First-principles data

At the DFT-r2SCAN level, orthorhombic Sc₃As₂ (Pnma) shows a mean Bader charge (Sc) of 1.35 e and a mean Bader charge (As) of -2.02 e.
At the DFT-r2SCAN level, tetragonal Sr₂Cu₃AuSb₄ (P-4m2) shows a mean Bader basin volume (Sr) of 19.7 Å³, a mean Bader basin volume (Cu) of 16.8 Å³, a mean Bader basin volume (Au) of 25.3 Å³ and a mean Bader basin volume (Sb) of 29.3 Å³.
At the r2SCAN+U level, cubic double perovskite Sr₂CrReO₆ shows a magnetic moment of 0.1 μB per atom. Experimentally, Sr2CrReO6 (Fm-3m) has a saturation moment per atom of 0.129 μB (film, magnetometry).
At the MS0 level, orthorhombic Lu₃AlO₆ (Cmc2₁) (remark: doubtful: it includes the strain energy of another functional's geometry) shows a formation energy of -3.6 eV per atom.